Simulation summary

## Na2ZnBr4 [Cmmm, #65]
PET-OMat-S (machine-learned potential) results
volume: 29.5 Å³ per atom
experimental value: Na2ZnBr4 (Pnma): volume 29.81 Å³/atom (diffraction)

## Ba3Ag4Ga4 [Immm]
DFT (r2SCAN) results
volume: 26.8 Å³ per atom

## MgZnGeS4 [I-4]
PET-OMat-S+D3(BJ) (machine-learned potential) results
volume: 21.1 Å³ per atom

## phase III KNO3
rMS-RPBEl results
volume: 18.6 Å³ per atom
experimental value: volume 15.92 Å³/atom (diffraction)

## C4H12Br4CuN2 [C2/c, #15], at 3 GPa
rVV10 results
volume: 10.7 Å³ per atom

## Ag4SnSb [P4mm, #99]
DFT (LDA) results
volume: 19.4 Å³ per atom

## PrSeBr [P21/c, #14]
r2SCAN+rVV10 results
volume: 31.1 Å³ per atom

## K3Ag2SnCl9 [P-3m1]
r2SCAN+rVV10 results
volume: 27.5 Å³ per atom

## Hg5S3Se2 [Cm, #8]
Stillinger-Weber (force field) results
volume: 26.3 Å³ per atom

## HfTi4Ru [C2/m, #12]
DFT (r2SCAN) results
volume: 17.1 Å³ per atom

## InSiPS [P1, #1]
r2SCAN+rVV10 results
volume: 22.8 Å³ per atom

## Ta5Nb5Mn2 [Pmm2, #25], Pmm2 order with 52% unlike pairs
MACE-MPA-0 (machine-learned potential) results
volume: 17.0 Å³ per atom